{"compound": "CaO4Ti2", "space_group": "Cmcm, orthorhombic", "system": "migration of the calcium vacancy, ion charge: 2, path: the easiest", "method": "HSE06 on a learned potential's paths", "Em [eV]": 1.55}
{"compound": "F8MgNa2Rh", "space_group": "Cmmm, orthorhombic", "method": "r²SCAN shifted to the HSE06 gap", "theoretical optical absorption onset relative to Eg [eV]": 0.46, "photon energy at which the direct absorption coefficient reaches 10 μm⁻¹ [eV]": 5.07, "direct optical absorption coefficient α at λ = 589 nm [per μm]": 0.00, "maximum theoretical PV efficiency for a 0.5-micrometer-thick absorber (direct absorption only) [%]": 3.3}
{"compound": "MnScSn", "space_group": "P-62m, hexagonal", "method": "r2SCAN", "magnitude of the Mn spin magnetic moment with spin-orbit coupling [Bohr magnetons]": 3.80}
{"compound": "Ag3SnTe4", "space_group": "I-42m, tetragonal", "method": "r²SCAN+rVV10", "occupied Te 5s band centre relative to EF [eV]": -11.18, "Te 5p electron count per atom (filled states)": 4.5, "occupied Te 5p band centre relative to EF [eV]": -2.52}
{"compound": "AuGa2Mg4Pt3", "space_group": "C2, monoclinic", "system": "(001) biaxial strain, ε∥ = +3%, ε⊥ = 0", "method": "PBEsol", "N(E) within ~0.2 eV of EF [states/eV per atom]": 0.320, "strain energy [meV atom⁻¹]": 23.15, "average in-plane stress (tensile positive) [GPa]": 6.499}
{"compound": "AuCuPd", "space_group": "I4mm, tetragonal", "method": "r2SCAN", "main component Vzz of the EFG tensor at Pd [×10²¹ V/m²]": 1.36, "Pd quadrupolar asymmetry parameter ηQ": 0.00, "Pd quadrupolar coupling magnitude [MHz]": 21.7, "highest-frequency Pd NQR line [MHz]": 6.50, "main component Vzz of the EFG tensor at Cu [×10²¹ V/m²]": -0.44, "Cu quadrupolar asymmetry parameter ηQ": 0.00}
{"compound": "Sr2NiPt", "space_group": "R3m", "method": "r²SCAN+rVV10", "volume dependence of the magnetic moment, ∂ln m/∂ln V": 4.70, "bulk modulus under hydrostatic loading [GPa]": 29.0}
{"compound": "Ba2Bi2S7", "space_group": "Imma, orthorhombic", "method": "r2SCAN", "N(E) within ~0.4 eV of EF [states/eV per atom]": 0.317}
{"compound": "Cs2MgF4", "space_group": "I4/mmm", "method": "r2SCAN", "mean atomic volume [Å^3/atom]": 18.4}
{"compound": "Au9CdIn2", "space_group": "P-3m1, trigonal", "method": "PBEsol", "heat of formation [eV atom⁻¹]": -0.13}
{"compound": "LiNa3Te6U2", "space_group": "C2/m, monoclinic", "method": "r²SCAN+rVV10 shifted to the HSE06 gap", "index of refraction for a-polarized light (589 nm)": 0.12, "refractive index n along [010] at λ = 589 nm": 2.42, "RI (λ = 589 nm, ⊥ ab plane)": 2.69}
{"compound": "SiSe2", "space_group": "P21/c", "system": "electrons", "method": "r²SCAN + spin-orbit coupling", "maximum S²σ/τ at room temperature [×10¹⁰ W/(m K² s)]": 8.3, "maximum S²σ/τ at 600 K [×10¹⁰ W/(m K² s)]": 17, "maximum S²σ/τ at 900 K [×10¹⁰ W/(m K² s)]": 26}
{"compound": "Nb2V2W3", "space_group": "C2/m, monoclinic", "method": "r2SCAN", "worst-axis resistivity scaling figure of merit ρ0 × λ [×10⁻¹⁶ Ω m²]": 11.0, "degree of transport spin polarisation [%]": 20}
{"compound": "Ca2O8Pd3", "space_group": "R-3m, rhombohedral", "method": "r²SCAN shifted to the HSE06 gap", "photon energy at which the direct absorption coefficient reaches 1 μm⁻¹ [eV]": 2.89, "theoretical optical absorption onset relative to Eg [eV]": 0.11, "photon energy at which the direct absorption coefficient reaches 10 μm⁻¹ [eV]": 3.53, "direct optical absorption coefficient α at λ = 589 nm [per μm]": 0.00, "maximum theoretical PV efficiency for a 0.5-micrometer-thick absorber (direct absorption only) [%]": 5.1}
{"compound": "Br2NbS2", "space_group": "C2/m, monoclinic", "system": "T/K = 600", "method": "r²SCAN+rVV10", "heat-carrier mean free path (median) [nm]": 22, "median group velocity of heat-carrying phonons [km/s]": 2.4, "median relaxation time of heat-carrying phonons [ps]": 8.0}
{"compound": "glassy Sn0.51Ga0.39Zn0.1O1.705", "method": "r²SCAN+rVV10", "remark": "a learned potential made the glass; this method failed its lab check; its conductivities tend to be low", "600 K thermal conductivity by the Allen-Feldman (AF) method [W m⁻¹ K⁻¹]": 0.944}
{"compound": "TiSiO4", "space_group": "P63mc", "method": "optPBE-vdW", "lowest Γ-point phonon frequency excluding acoustic modes (imaginary reported as negative) [1/cm]": -56.60}
{"compound": "BaMg2Bi2(0001)/rhombohedral Al2O3(0001) heterojunction", "method": "r²SCAN+rVV10 with HSE06 band edges", "valence band offset of BaMg2Bi2 with respect to Al2O3 [eV]": 4.95, "conduction band offset of BaMg2Bi2 with respect to Al2O3 [eV]": -2.67}
{"compound": "As4Mn", "space_group": "C2/m, monoclinic", "method": "r2SCAN", "mean atomic volume [Å^3/atom]": 21.5}
{"compound": "Ge2Hf", "space_group": "Cmcm, orthorhombic", "system": "T/K = 600", "method": "r2SCAN", "remark": "metallic, and in good metals electrons carry most of the heat; by r2SCAN, their part is 28 W/(m K) at 300 K; the lattice part leaves out scattering by electrons, so may be too high", "κ_lat [W m⁻¹ K⁻¹]": 5.9, "isotopically pure κph [W m⁻¹ K⁻¹]": 6.1, "lattice contribution to the thermal conductivity with 100 nm grains [W m⁻¹ K⁻¹]": 4.6, "lattice thermal diffusivity (D_lat) [mm²/s]": 2.6, "constant-volume volumetric heat capacity ρc_v [MJ/(m³ K)]": 2.30, "heat-capacity-weighted anharmonic phonon linewidth as a percentage of frequency": 1.6}
{"compound": "2H-NbS2(0001)", "method": "r²SCAN+rVV10", "surface energy [J m⁻²]": 0.19}
{"compound": "Au7Cd16Na6", "space_group": "Fm-3m, cubic", "method": "r2SCAN", "main component Vzz of the EFG tensor at Na [×10²¹ V/m²]": 0.86, "Na quadrupolar asymmetry parameter ηQ": 0.00, "Na quadrupolar coupling magnitude [MHz]": 2.17, "highest-frequency Na NQR line [MHz]": 1.09}
{"compound": "BaAgScS3", "space_group": "Pnma", "system": "Ba vacancy, in the growth that favours it most", "method": "r²SCAN with HSE06 band edges", "defect formation energy with EF halfway between the VBM and CBM [eV]": 0.14}
{"compound": "Ba10CoMo9O40", "space_group": "I-4", "method": "r²SCAN+U", "heat of formation [eV atom⁻¹]": -2.53}
{"compound": "O2SSc2", "space_group": "P-3m1, trigonal", "system": "T/K = 300", "method": "r2SCAN", "phonon frequency below which 50% of the heat is carried for a grain size of 100 nm [1/cm]": 158, "phonon frequency below which 90% of the heat is carried for a grain size of 100 nm [1/cm]": 298}
{"compound": "As2Mo2P", "space_group": "Imm2, orthorhombic", "system": "Imm2-ordered, unlike-pair fraction 10%", "method": "LDA", "remark": "doubtful: it includes the strain energy of another functional's geometry", "configurational energy relative to the ordered Imm2 structure containing 30% unlike pairs [meV atom⁻¹]": 7.301}
{"compound": "CaGa2O8Si2", "space_group": "P-1, triclinic", "system": "gap: HSE06, wavelength: 589, thickness: 500", "method": "r²SCAN+rVV10 with independent particles and HSE06's gap, at long wavelengths", "n(0) (IPA)": 1.62, "Δn(ω→0) in the IPA": 0.026}
{"compound": "Sr4Zn", "space_group": "I4/m, tetragonal", "method": "PBEsol", "mean atomic volume [Å^3/atom]": 41.6}
{"compound": "Br6K2Se", "space_group": "Fm-3m, cubic", "method": "HSE06", "theoretical minimum direct energy gap [eV]": 2.64}
{"compound": "glassy O0.6La0.4", "system": "oxygen-site phosphorus, site average", "method": "HSE06", "remark": "this method failed its lab check; a learned potential made the glass", "U_eff (q = 0) [eV]": -0.94}
{"compound": "glassy Ti0.65Hf0.25Y0.1O1.95", "method": "r2SCAN", "remark": "a learned potential made the glass", "low-frequency dielectric constant": 25.431}
{"compound": "scheelite-type BaWO4", "space_group": "I41/a", "method": "r2SCAN", "incompressibility [GPa]": 63, "measured": "bulk modulus 52 GPa (scheelite, 300 K, powder x-ray diffraction under pressure)"}